First-principles data

PBEsol run on GaBPSb (P3m1) (remark: doubtful) finished: mean electronic relative permittivity = 11.45, mean lattice thermal conductivity at 300 K = 67.22 W/(m K), lattice thermal conductivity across the c axis at 300 K = 73.39 W/(m K), lattice thermal conductivity along the c axis at 300 K = 54.90 W/(m K), mean lattice thermal conductivity at 300 K with a single isotope of each element = 70.99 W/(m K), long-wavelength refractive index (mean over directions) = 3.384
LDA run on K4HI3 (Pm-3m) finished: mean electronic relative permittivity = 3.070, long-wavelength refractive index (mean over directions) = 1.752, birefringence (extraordinary less ordinary index) = 0.000
PBEsol run on BAl₂P₂As (I4̄m2, tetragonal) (remark: doubtful) finished: mean electronic relative permittivity = 10.48, long-wavelength refractive index (mean over directions) = 3.238
PBE run on HfO2 (P42/nmc) finished: mean electronic relative permittivity = 5.024, long-wavelength refractive index (mean over directions) = 2.241, birefringence (extraordinary less ordinary index) = -0.119 [experimental value: HfO2 (phase not stated): electronic permittivity = 4 (refractive index squared), refractive index = 1.95 (infrared)]
PBE+D3(BJ) run on Sb₂SSeTe (R3m, rhombohedral), +0.75% isotropic strain within the (0001) plane (remark: doubtful) finished: mean electronic relative permittivity = 32.93, long-wavelength refractive index (mean over directions) = 5.739
PBEsol run on TaScO₄ (Cmmm, orthorhombic) finished: mean electronic relative permittivity = 5.354, long-wavelength refractive index (mean over directions) = 2.314
PBEsol run on rutile MgF₂ (P4₂/mnm, tetragonal) finished: mean electronic relative permittivity = 1.999, long-wavelength refractive index (mean over directions) = 1.414, birefringence (extraordinary less ordinary index) = 0.012 [experimental value: electronic permittivity = 1.9 (rutile), refractive index = 1.378 (rutile), size of the birefringence = 0.012 (single crystal, at 589.3 nm)]
PBEsol run on B1 CaS, under 4 GPa pressure finished: mean electronic relative permittivity = 5.382, long-wavelength refractive index (mean over directions) = 2.320, birefringence (extraordinary less ordinary index) = 0.000
PBEsol run on Na3LiBr4 (Pm-3m) finished: mean electronic relative permittivity = 3.050, long-wavelength refractive index (mean over directions) = 1.746, birefringence (extraordinary less ordinary index) = 0.000
PBEsol run on cubic TiO₂ (Fm3̄m, cubic) finished: mean electronic relative permittivity = 10.03, long-wavelength refractive index (mean over directions) = 3.166, birefringence (extraordinary less ordinary index) = 0.000 [experimental value: TiO2 (anatase, I41/amd): refractive index = 2.55 (visible); TiO2 (phase not stated): size of the birefringence = 0.287 (single crystal); TiO2 (rutile, P42/mnm): electronic permittivity = 7.37 (weighted mean over directions)]
PBEsol run on LiS (P6₃/mmc, hexagonal) (remark: doubtful) finished: mean electronic relative permittivity = 5.880, long-wavelength refractive index (mean over directions) = 2.425
PBE run on BeTe (F-43m), +2.25% biaxial strain in the (001) plane finished: mean electronic relative permittivity = 7.506, long-wavelength refractive index (mean over directions) = 2.740, birefringence (extraordinary less ordinary index) = -0.051 [experimental value: unstrained BeTe (F-43m): electronic permittivity = 6.9, refractive index = 2.65 (at 589 nm)]